tetragonal Sc2PtAl (space group #123)
functional: r²SCAN
N_3d(EF) of Sc in states/(eV·Sc atom): 0.37
N_5d(EF) of Pt in states/(eV·Pt atom): 0.20
N_3p(EF) of Al in states/(eV·Al atom): 0.17

rocksalt tantalum monocarbide (space group #225)
functional: r²SCAN
Drude plasma energy: 8.4 eV
rms Fermi velocity √⟨v_F²⟩: 1.01 ×10⁶ m/s
logarithmic moment ωln of the Eliashberg function: 20 meV
coupling-weighted RMS phonon energy: 36 meV
λ⟨(ħω)²⟩: 1200 meV²
energy below which phonons contribute 50% of the EPC constant λ: 15 meV
expt.: plasma energy 7.9 eV (fit to optical phase data)

Heusler ScNi2Sn
functional: r²SCAN
Drude plasma energy: 3.9 eV
rms Fermi velocity √⟨v_F²⟩: 0.41 ×10⁶ m/s
D(EF) including both spins: 0.54 per eV per atom
total e–ph coupling constant: 0.49
transport EPC parameter: 0.58
λtr-weighted median phonon energy: 11 meV

tetragonal ordered ZnSn0.5Si0.5As2 (space group #121)
functional: r²SCAN
zinc electric field gradient (Vzz): -0.41 ×10²¹ V/m²
Zn-site field-gradient asymmetry parameter: 0.00
absolute value of the nuclear quadrupole coupling constant of zinc: 1.20 MHz
highest Zn NQR frequency: 0.361 MHz
tin electric field gradient (Vzz): 2.48 ×10²¹ V/m²
Sn-site field-gradient asymmetry parameter: 0.00